Compound; Symmetry; Case; Method; Remark; Result; measured
vacancy-ordered double perovskite Cs2TcCl6; Fm-3m; -; r2SCAN+rVV10; -; "Bader volume averaged over Cs sites 34.9 Å^3; Bader volume averaged over Tc sites 12.3 Å^3; Bader volume averaged over Cl sites 29.8 Å^3"; -
NaTaF3; Imma; -; DFT-PBEsol; doubtful: the cells may be in different spin or electronic states, so their differences needn't come from the stated change; volume 12.2 A^3/atom; -
La3Co2Zn3; Cmcm; -; DFT-r2SCAN; -; "lanthanum 5d occupation number per atom 2.6; barycentre of the filled part of the La 5d band referenced to the Fermi energy -1.77 eV; lanthanum 4f occupation number per atom 0.2; barycentre of the filled part of the La 4f band referenced to the Fermi energy -1.17 eV; cobalt 3d occupation number per atom 7.9; barycentre of the filled part of the Co 3d band referenced to the Fermi energy -1.84 eV"; -
FeCo2Ni; Cmme; -; DFT-r2SCAN; -; "ε_1 at 633 nm -8.4; ε″(633 nm) 25"; -
Sr5In5Si; P-6m2; -; DFT-r2SCAN; -; "Drude plasma frequency 2.19 eV; v_F,rms 3.59 ×10⁵ m/s; bulk resistivity × electron mean free path 40.6 ×10⁻¹⁶ Ω m²; minimum plasma energy ħω_p 1.75 eV; maximum plasma frequency 2.37 eV; resistivity scaling figure of merit ρλ for the best axis 35.2 ×10⁻¹⁶ Ω m²"; -
BaVF6; P-1; -; r2SCAN+U; without LO-TO splitting; top zone-centre optical mode 617 cm^-1; -
MgSbAsO6; P-31c; -; DFT-r2SCAN; -; energy separation between the two highest valence bands 0.00 eV; -
Ba2Nb2O5; Cmmm; -; DFT-r2SCAN; -; "density 6.50 g/cm3; energy relative to competing phases 117 meV per atom; cohesive energy per atom 6.25 eV per atom; total DOS at the Fermi energy 0.26 per eV per atom"; -
Cs2Ga2As2O; C2/m; +6.75% shear strain between [100] and [010]; DFT-r2SCAN; -; lowest zone-centre optic mode frequency (negative when imaginary) 48.27 cm^-1; -
MgCoFe4O8; R3m; -; DFT-HSE06; -; calculated smallest direct gap 2.65 eV; -
VS3(1 0 2) slab; P2_1/m; top layer half a layer of S, then S, V, S, S, half a layer of S and S; r2SCAN+rVV10; -; surface energy 0.30 J/m^2; -
Fm-3m CaS (100)/I4/mmm Sr2TiO4 (001) stack; -; -; r2SCAN+rVV10; -; "work of separation W_sep 1.41 J/m^2; minimum distance across the interface d_min 2.46 Å; interface dipole potential step ΔV 2.07 eV"; -
PGO (Pb5Ge3O11); P3; -; AM05; -; "C33 68.1 GPa; C44 17.3 GPa; C66 19.0 GPa"; C33 = 94.2 GPa (298 K, ultrasonic), C44 = 22.3 GPa (298 K, ultrasonic), C66 = 21.3 GPa (298 K, ultrasonic pulse superposition)
In3AlP3As; Amm2; -; DFT-HSE06; -; "density 4.489 g/cm3; avg. NN distance r_NN 2.472 Å; lattice parameter a 4.137 Å; b 8.251 Å; unit-cell parameter c 11.69 Å; average nearest-neighbor distance at the 4-coordinate In site 2.560 Å"; -
Ba2HfNbTe6; P2/m; -; DFT-r2SCAN; -; net magnetic moment μ 0.00 μB/atom; -
K2PuNb3O12; R-3m; -; DFT-r2SCAN; -; absolute value of the spin moment μ_S at the Pu site (SOC included) 1.08 Bohr magnetons; -
P6_3/m Si3N4 (10-10) covered by P6_3/mmc Ti (0001); -; -; r2SCAN+rVV10 with HSE06 band edges; this method failed a lab check: a barrier's change between two metals on one substrate; "barrier height Φ_Bn 2.79 eV; barrier height Φ_Bp 3.00 eV"; -
PdAgCuO4; Imma; -; PBEsol+DMFT; -; "highest long-lived on-site d-electron moment in the paramagnetic (PM) phase 0.448 Bohr magnetons; maximum equal-time d-shell moment 1.137 Bohr magnetons; QP mass enhancement 1.923"; -
SrPt2SiAl; I-4m2; on the lattice of SrPt2GaAl; HSE03; -; calculated band gap E_g 0.00 eV; -
TiTa2S4; C2/m; -; DFT-r2SCAN; -; "Drude plasma frequency 1.46 eV; v_F,rms 1.87 ×10⁵ m/s; bulk resistivity × electron mean free path 46.6 ×10⁻¹⁶ Ω m²; minimum plasma energy ħω_p 0.97 eV; maximum plasma frequency 1.69 eV; resistivity scaling figure of merit ρλ for the best axis 35.7 ×10⁻¹⁶ Ω m²"; -
Na2ZrGe2O7; P-1; -; DFT-r2SCAN; -; B_0 80 GPa; -
delafossite copper(I) gallium oxide; R-3m; V_{O}; r2SCAN with HSE06 band edges; further charges may be stable; "(2+/1+) thermodynamic transition level above the valence band edge 0.40 eV; (2+/1+) thermodynamic transition level below the conduction band edge 2.05 eV; (1+/0) thermodynamic transition level above the valence band edge 0.70 eV; (1+/0) thermodynamic transition level below the conduction band edge 1.75 eV"; -
Sr4PdPt3; Pmm2; -; DFT-r2SCAN; -; "G-modulus 24.5 GPa; Young's modulus E 63.6 GPa; negative ratio of transverse to axial strain 0.30; density 8.15 g/cm3; hydrostatic bulk modulus 51.3 GPa; universal anisotropy index A^U 0.22"; -
LaTlSeTe(11-20) slab; R3m; 8.9 Å thin film; DFT (LDA); -; calculated band gap E_g 1.62 eV; -
Zr2Ni2Bi; P4/mbm; -; DFT-r2SCAN; -; "average Bader charge of Zr 1.49 e; average Bader charge of Ni -1.13 e; average Bader charge of Bi -0.72 e"; -
molybdic anhydride (MoO3); Pc; (0 1 0) surface plane, top layer O, then half a layer of O and O, from the bulk band edges; DFT-HSE06; -; E_vac − E_VBM 9.82 eV; MoO3 (Pnma): surface ionisation energy = 9.5 eV
Ag2ZnSnTe4; I-42m; -; DFT-HSE06; -; formation energy from the elements -0.32 eV per atom; -
P-4m2 AlInP2 (001) [zincblende (100)]/F-43m BeTe (100) stack, lattice match 2; -; -; r2SCAN+rVV10; -; closest atomic contact across the interface 2.18 Å; -
I4mm Pb2ZrTiO6 (110) [perovskite (100)]/P4_2/nmc ZrO2 (001) stack; -; -; r2SCAN+rVV10; -; "work of separation W_sep 1.54 J/m^2; minimum distance across the interface d_min 1.94 Å; interface dipole potential step ΔV -1.24 eV"; -
NaN3; R-3m; (10-14) surface, ending in N over NaN, from the bulk band edges; DFT-r2SCAN; -; surface electron affinity χ 1.36 eV; -
CePaTe4; Imm2; -; r2SCAN+rVV10; -; "Bader volume averaged over Ce sites 21.8 Å^3; Bader volume averaged over Pa sites 22.5 Å^3; Bader volume averaged over Te sites 36.0 Å^3"; -
SrCaYRuO6; Pc; -; DFT-r2SCAN; -; "G-modulus 72.6 GPa; Young's modulus E 188 GPa; negative ratio of transverse to axial strain 0.29; density 5.20 g/cm3; hydrostatic bulk modulus 150 GPa; universal anisotropy index A^U 0.33"; -